At the HSE06 level, trigonal Zr3Rh2IrBi3 intermetallic (P3m1, #156) shows a theoretical band gap of 1.44 eV.
At the HSE06 level, orthorhombic AlGe6VO16 (Pmmm, #47) shows a theoretical band gap of 2.38 eV.
At the HSE06 level, monoclinic magnesium tin iodide MgSnI4 (P2/c, #13) shows a theoretical band gap of 2.88 eV.
According to G0W0 with spin-orbit coupling, rhombohedral rubidium lanthanum sulfide RbLaS2 (R-3m, #166) has a theoretical band gap of 4.06 eV. In the lab, RbLaS2 (R-3m) shows a band gap of 3.84 eV (doped, band edge in photoluminescence excitation).
At the r2SCAN+rVV10 level, trigonal Cs4PtAu3 intermetallic (P-3m1, #164) shows a theoretical band gap of 0.00 eV.
At the r2SCAN+D4 level, LiCH3S (P21/m) shows a theoretical band gap of 2.86 eV.
According to HSE06, rhombohedral ordered Ba0.5Ca0.5Te (R-3m, #166) has a theoretical band gap of 2.15 eV.
According to HSE06, cubic ordered Zn0.75Hg0.25Se (P-43m, #215) has a theoretical band gap of 1.72 eV.
At the PBE level, fluorite-type SnO2 (Fm-3m) shows a theoretical band gap of 0.00 eV. Experiment gives SnO2 (P42/mnm) a band gap of 3.6 eV (300 K, optical).
According to DD-r2SCANH, orthorhombic sodium hydroxide (Cmc2_1, #36) has a theoretical band gap of 8.27 eV.
At the LDA level, cubic Si3NbN4 (Pm-3m, #221) shows a theoretical band gap of 0.00 eV.
At the HSE06 level, hexagonal sodium lead phosphide NaPbP (P6_3mc, #186) shows a theoretical band gap of 0.68 eV.
At the PBEsol level, cubic silver cobalt sulfide AgCo8S8 (Fm-3m, #225) shows a theoretical band gap of 0.00 eV.
According to r²SCAN, dolomite-type MgCd(CO3)2 (R-3) has a theoretical band gap of 4.42 eV.
At the HSE06+D3 level, Zn2TeI2 (R-3m) shows a theoretical band gap of 0.42 eV.
At the r²SCAN level, tetragonal DyInPb2 intermetallic (P4/mmm, #123) (remark: 4f levels left out) shows a theoretical band gap of 0.00 eV.
At the HSE06 level, triclinic tin platinum selenide Sn3PtSe8 (P-1, #2) (using the Sn3PtS8 cell parameters) shows a theoretical band gap of 0.53 eV.
At the HSE06 level, hexagonal cesium lead fluoride (P6_3/mmc, #194) shows a theoretical band gap of 4.85 eV.
According to r²SCAN, Y2InGaO6 (P-6m2) has a theoretical band gap of 2.87 eV.
According to revPBE, CuPt-type In0.5Al0.5P has a theoretical band gap of 1.45 eV. As measured, In0.5Al0.5P (alloy, F-43m) has a smallest direct gap of 2.69 eV (film, 5 K).
According to r2SCAN+rVV10, orthorhombic lutetium hafnium ruthenium silicide LuHf2Ru3Si3 (Ima2, #46) has a theoretical band gap of 0.00 eV.
According to HSE06, trigonal rubidium bismuth fluoride RbBi2F7 (P-3m1, #164) has a theoretical band gap of 6.25 eV.
According to PBE, ZnZrF6 (Fm-3m) has a theoretical band gap of 6.41 eV.
At the optB86b-vdW level, trigonal BeCdSSe (P3m1, #156) (-1.5% biaxial strain parallel to (0001)) shows a theoretical band gap of 0.74 eV.
According to r2SCANh, monoclinic lithium indium molybdate (C2/c, #15) has a theoretical band gap of 4.16 eV.
At the PBEsol level, w-indium nitride (+3.6% uniaxial strain parallel to [11-20]) shows a theoretical band gap of 0.00 eV. When unstrained InN (P63mc) is measured, the band gap is 0.7 eV (300 K, direct).
According to r2SCAN+U, orthorhombic MgNi2(BO3)2 (Pnn2, #34) has a theoretical band gap of 3.98 eV.
At the PBEsol level, orthorhombic niobium vanadium nitride NbVN2 (Pmma, #51) shows a theoretical band gap of 0.00 eV.
At the r²SCAN level, trigonal RbNaZn2Bi2 intermetallic (P-3m1, #164) shows a theoretical band gap of 0.00 eV.
At the PBE level, monoclinic lanthanum iridium silicide La3Ir5Si (C2/m, #12) shows a theoretical band gap of 0.00 eV.
At the HSE06 level, Ca2Ge (Pnma) shows a theoretical band gap of 0.74 eV.
According to HSE06, rhombohedral sodium manganese chloride Na2Mn3Cl8 (R-3m, #166) has a theoretical band gap of 5.08 eV.